| Compound | Symmetry | measured | Theory | Remark | Result |
|---|---|---|---|---|---|
| Ba<sub>2</sub>CoO<sub>4</sub> | Cmcm, No. 63 | Ba2CoO4 (P21/c): Curie-Weiss temperature -109 K (roughly, along a, from the magnetic susceptibility, on a single crystal) | r2SCAN+U | - | Curie Weiss temperature -115 K |
| Co<sub>2</sub>TaZr | Amm2, No. 38 | - | r2SCAN meta-GGA | - | Curie Weiss temperature -126 K |
| F<sub>18</sub>Mn<sub>7</sub> | P-1, No. 2 | - | r2SCAN+U | - | Curie Weiss temperature 245 K |
| AsBaCo<sub>2</sub>Ge | I4mm, No. 107 | - | r2SCAN meta-GGA | The state that began with all its spins parallel has moments of quite other sizes, and lies 30 meV per spin above this order in r2SCAN, which is far less than in the model. So its spins don't follow the model, and none of these values can be relied on | Curie Weiss temperature -440 K |
| Hf<sub>2</sub>MnO<sub>9</sub>Sr<sub>3</sub> | P-3m1, No. 164 | - | r2SCAN+U | - | Curie Weiss temperature -42 K |
| NaO<sub>14</sub>P<sub>4</sub>Ti<sub>2</sub> | P1, No. 1 | - | r2SCAN+U | - | Curie Weiss temperature -0.37 K |
| MnMo2Se4S2 | Cc | - | r2SCAN meta-GGA | - | Curie Weiss temperature -1000 K |
| quadruple perovskite CaCu<sub>3</sub>Fe<sub>4</sub>O<sub>12</sub> | Im-3, No. 204 | - | r2SCAN meta-GGA | - | Curie Weiss temperature -255 K |
| BaFe<sub>4</sub>O<sub>7</sub>Y | C2, No. 5 | - | r2SCAN meta-GGA | - | Curie Weiss temperature -132 K |
| Gd<sub>2</sub>O<sub>4</sub>Zn | C2/m, No. 12 | - | r2SCAN meta-GGA | - | Curie Weiss temperature -20 K |
| FeO<sub>6</sub>Sc<sub>2</sub>V | P1, No. 1 | - | r2SCAN+U | - | Curie Weiss temperature -13 K |
| Fe<sub>2</sub>NiO<sub>8</sub>P<sub>2</sub> | P2<sub>1</sub>/c, No. 14 | - | r2SCAN+U | - | Curie Weiss temperature -57 K |
| PdS2O6F2 | P-3 | - | r2SCAN+rVV10 | - | Curie Weiss temperature 6.6 K |
| K2NaNiF6 | I4/mmm | - | r2SCAN+U | - | Curie Weiss temperature 1.2 K |
| silver(II) pyrosulfate (AgS<sub>2</sub>O<sub>7</sub>) | P-1, No. 2 | - | r2SCAN meta-GGA | - | Curie Weiss temperature -224 K |
| ScY<sub>6</sub>Zn<sub>2</sub> | C2/m, No. 12 | - | r2SCAN meta-GGA | - | Curie Weiss temperature 84 K |
| GeNiO<sub>6</sub>Y<sub>2</sub> | P2<sub>1</sub>/c, No. 14 | - | r2SCAN+U | - | Curie Weiss temperature -12 K |
| FeH<sub>2</sub>O<sub>6</sub>P<sub>2</sub>Rb | P6<sub>3</sub>mc, No. 186 | - | r2SCAN+U | - | Curie Weiss temperature -54 K |
| MnScN2 | C2/m | - | r2SCAN meta-GGA | - | Curie Weiss temperature -437 K; fastest magnon speed 24 km/s; slowest magnon speed 6.6 km/s |
| KNaMnBr4 | P21/m | - | r2SCAN+U+rVV10 | - | Curie Weiss temperature -5.4 K |
| F<sub>6</sub>MnSnZn | P-31c, No. 163 | - | r2SCAN+U | - | Curie Weiss temperature 0.35 K |
| Pd<sub>2</sub>Ti<sub>3</sub>Zn<sub>3</sub> | Immm, No. 71 | - | r2SCAN meta-GGA | - | Curie Weiss temperature -34 K |
| BiCr<sub>2</sub>O<sub>8</sub>Ta | Cmmm, No. 65 | - | r2SCAN+U | - | Curie Weiss temperature -23 K |
| CrTiV<sub>4</sub> | P4/mmm, No. 123 | - | r2SCAN meta-GGA | - | Curie Weiss temperature -867 K |
| LiMgMoF6 | P-31c | - | r2SCAN+U | - | Curie Weiss temperature -2.4 K |
| Cs<sub>3</sub>F<sub>7</sub>Ru | P4/mbm, No. 127 | - | r2SCAN meta-GGA | - | Curie Weiss temperature 0.044 K |
| La2NiRhO6 | P21/c | - | r2SCAN+U | - | Curie Weiss temperature -19 K |
| AuCoV<sub>6</sub> | Pm-3, No. 200 | - | r2SCAN meta-GGA | - | Curie Weiss temperature -92 K |
| CrGaMn<sub>2</sub>O<sub>6</sub> | P1, No. 1 | - | r2SCAN+U | - | Curie Weiss temperature 63 K |
| AgF<sub>8</sub>Sr<sub>2</sub>Zn | P-1, No. 2 | - | r2SCAN meta-GGA | - | Curie Weiss temperature 2.8 K |
| F<sub>2</sub>OSb<sub>2</sub>Sr<sub>2</sub>Ti<sub>2</sub> | I4/mmm, No. 139 | - | r2SCAN meta-GGA | With all its spins parallel, the crystal lies 31 meV per spin above this order in r2SCAN, which is far more than in the model. So its spins don't follow the model, and none of these values can be relied on | Curie Weiss temperature 132 K |
| Fe<sub>3</sub>MnS<sub>4</sub> | P-43m, No. 215 | - | r2SCAN meta-GGA | - | Curie Weiss temperature -2030 K |